Simulation summary

We ran HSE06 on intermetallic Sc3NiGa2Al3 (#157) and found that its D(E) averaged from about 0.4 eV below to about 0.4 eV above EF is 0.224 states/eV per atom.
We ran r2SCAN+SOC on intermetallic MgPt4Zn3 (#139) and found that its D(E) averaged from about 0.4 eV below to about 0.4 eV above EF is 0.221 states/eV per atom.
We ran PBEsol on oxygen at the nitrogen position (site 4 of 5) in HfZr6C2N5 (#44) (1 in 10) and found that its D(E) averaged from about 0.4 eV below to about 0.4 eV above EF is 0.274 states/eV per atom.
We ran LDA on Sb4S3 (#166) and found that its D(E) averaged from about 0.4 eV below to about 0.4 eV above EF is 0.113 states/eV per atom.
We ran r2SCAN+rVV10+SOC on SrPt2In2 (P-1) and found that its D(E) averaged from about 0.4 eV below to about 0.4 eV above EF is 0.461 states/eV per atom.
We ran LDA (VWN) on Mn3InC (Pm-3m) and found that its D(E) averaged from about 0.4 eV below to about 0.4 eV above EF is 1.146 states/eV per atom, its spin polarization P close to the Fermi level is -30.31 % and its maximum local spin moment is 2.202 Bohr magnetons.
When intermetallic YPt5Pd2 (#55) is calculated with r2SCAN-L, the D(E) averaged from about 0.4 eV below to about 0.4 eV above EF is 1.049 states/eV per atom.
We ran AM05 on Zr3TiWSi3 (zirconium titanium tungsten silicide) (#188) and found that its D(E) averaged from about 0.4 eV below to about 0.4 eV above EF is 0.609 states/eV per atom.
When zirconium at the titanium position (14-fold site) in intermetallic HfTi3Al2 (#164) (11.1% Zr) is calculated with optB88-vdW, the D(E) averaged from about 0.4 eV below to about 0.4 eV above EF is 0.994 states/eV per atom.
We ran PBEsol on WCo2Pt (I-4m2) and found that its D(E) averaged from about 0.4 eV below to about 0.4 eV above EF is 0.980 states/eV per atom, its spin polarization P close to the Fermi level is -32.58 % and its maximum local spin moment is 0.955 Bohr magnetons.
We ran AM05 on intermetallic Au4Ag (#12) and found that its D(E) averaged from about 0.4 eV below to about 0.4 eV above EF is 0.267 states/eV per atom.
When copper at the molybdenum position in D019 MoCo3 (25% Cu) is calculated with WC, the D(E) averaged from about 0.4 eV below to about 0.4 eV above EF is 1.136 states/eV per atom, the spin polarization P close to the Fermi level is -26.85 %, the total spin moment per cell is 8.34 Bohr magnetons and the maximum local spin moment is 1.106 Bohr magnetons.
We ran BLYP on TaMoGe2Si2 (#38) and found that its D(E) averaged from about 0.4 eV below to about 0.4 eV above EF is 0.298 states/eV per atom.
When neutral zirconium on the hafnium site in HfZr2MoC4 (hafnium zirconium molybdenum carbide) (#160) (32-atom cell) is calculated with r2SCAN-L (remark: doubtful: the cells may differ in a second way, such as a distortion that only some of them made, so their differences needn't come from the stated change), the D(E) averaged from about 0.4 eV below to about 0.4 eV above EF is 0.260 states/eV per atom.
When Mg substituting for Sn (site 3 of 5) in Si6GeSn5 (Cm) (1 in 15) is calculated with r²SCAN, the D(E) averaged from about 0.4 eV below to about 0.4 eV above EF is 0.115 states/eV per atom.
When a neutral nickel vacancy defect in La2RhNiB2N2 (#115) (32-atom cell) is calculated with HSE06, the D(E) averaged from about 0.4 eV below to about 0.4 eV above EF is 0.265 states/eV per atom.
We ran mBEEF on L12 Fe3Ga (#221) and found that its D(E) averaged from about 0.4 eV below to about 0.4 eV above EF is 0.472 states/eV per atom, its spin polarization P close to the Fermi level is -47.49 % and its maximum local spin moment is 2.508 Bohr magnetons. Experimentally, Fe3Ga (Fm-3m) has an ordered moment of 1.7 μB (for Fe).
When neutral gallium on the zirconium site (site 1 of 2) in Zr4GaSnN2 (zirconium gallium tin nitride) (#187) (32-atom cell) is calculated with HSE06, the D(E) averaged from about 0.4 eV below to about 0.4 eV above EF is 0.335 states/eV per atom.
When 4Hb-tantalum disulfide is calculated with optB86b-vdW, the D(E) averaged from about 0.4 eV below to about 0.4 eV above EF is 0.522 states/eV per atom.
We ran AM05 on a neutral magnesium vacancy defect (next to 10 Mg and 2 Y) in intermetallic Mg14YMn (#187) (32-atom cell) and found that its D(E) averaged from about 0.4 eV below to about 0.4 eV above EF is 0.597 states/eV per atom, its spin polarization P close to the Fermi level is -14.08 %, its total spin moment per cell is 8.078 Bohr magnetons and its maximum local spin moment is 3.727 Bohr magnetons.
When Co2NiAl3 (Cmmm) is calculated with PBEsol, the D(E) averaged from about 0.4 eV below to about 0.4 eV above EF is 0.524 states/eV per atom, the spin polarization P close to the Fermi level is 10.27 %, the arithmetic mean of the Voigt and Reuss shear moduli is 80.66 GPa, the E_VRH is 210.4 GPa, the maximum local spin moment is 0.402 Bohr magnetons and the VRH Poisson's ratio is 0.304.
We ran r²SCAN on zinc at the silicon position in SrAgCuSi2 (strontium silver copper silicide) (#119) (1 in 10) and found that its D(E) averaged from about 0.4 eV below to about 0.4 eV above EF is 0.333 states/eV per atom.
We ran PBEsol on HfZrCu2Ga2 (P-3m1) (1 + 1 superlattice) and found that its D(E) averaged from about 0.4 eV below to about 0.4 eV above EF is 0.656 states/eV per atom, its arithmetic mean of the Voigt and Reuss shear moduli is 78.05 GPa, its E_VRH is 196.8 GPa, its highest phonon frequency at q = 0 for the cell used in the calculation is 257.2 cm⁻¹, its VRH Poisson's ratio is 0.260 and its polycrystalline longitudinal sound velocity is 5.083 km/s.
When Sn2Si (tin silicide) (#12) is calculated with PBEsol (remark: doubtful: it relaxed to a cell whose proportions differ from the given one's by over 8%), the D(E) averaged from about 0.4 eV below to about 0.4 eV above EF is 0.134 states/eV per atom and the highest phonon frequency at q = 0 for the cell used in the calculation is 371.9 cm⁻¹.
When In6Se3S (Pm) is calculated with HISS, the D(E) averaged from about 0.4 eV below to about 0.4 eV above EF is 0.152 states/eV per atom and the mixing enthalpy with respect to R-3m In3Se2 and R-3m In3S2 is 2.716 meV atom⁻¹.
When intermetallic MnPd3Au2Ni6 (#25) is calculated with BEEF-vdW, the D(E) averaged from about 0.4 eV below to about 0.4 eV above EF is 1.332 states/eV per atom, the spin polarization P close to the Fermi level is -46.36 % and the maximum local spin moment is 3.421 Bohr magnetons.
We ran SCAN+rVV10 on VRh (P4/mmm) and found that its D(E) averaged from about 0.4 eV below to about 0.4 eV above EF is 1.011 states/eV per atom.
When intermetallic Rh4CuZnGa2 (#123) is calculated with OFR2 (remark: doubtful: the average over energy may be far from the value at the Fermi level itself, and can even change the other way), the D(E) averaged from about 0.4 eV below to about 0.4 eV above EF is 0.638 states/eV per atom.
We ran HISS+SOC on In4SiS3 (#69) and found that its D(E) averaged from about 0.4 eV below to about 0.4 eV above EF is 0.207 states/eV per atom.
When Zr2Sn2S5Se2Te (#156) (4 + 4 superlattice) is calculated with BEEF-vdW, the D(E) averaged from about 0.4 eV below to about 0.4 eV above EF is 0.186 states/eV per atom.
We ran WC on Au substituting for Ni (6-fold site) in HfNiAl (P-62m) (1 in 9) and found that its D(E) averaged from about 0.4 eV below to about 0.4 eV above EF is 0.462 states/eV per atom.
We ran LDA on WNi2Si3 (Pmc21) and found that its D(E) averaged from about 0.4 eV below to about 0.4 eV above EF is 0.258 states/eV per atom.